Calculated properties

We ran r2SCAN, at 300 K with vibrations on K3Lu(BO3)2 [Pnma] and found that its vibrationally corrected r²SCAN volume at room temperature is 14.34 Å^3/atom.
We ran r2SCAN, at 300 K with vibrations on the tungsten technetium antimonide WTcSb [F-43m] and found that its vibrationally corrected r²SCAN volume at room temperature is 19.23 Å^3/atom.
In the lab, LuBi2O4I (P4/mmm) shows a volume of 17.89 Å³/atom (diffraction). We ran r2SCAN, at 300 K with vibrations on LuBi2O4I [P4/mmm] and found that its vibrationally corrected r²SCAN volume at room temperature is 18.47 Å^3/atom.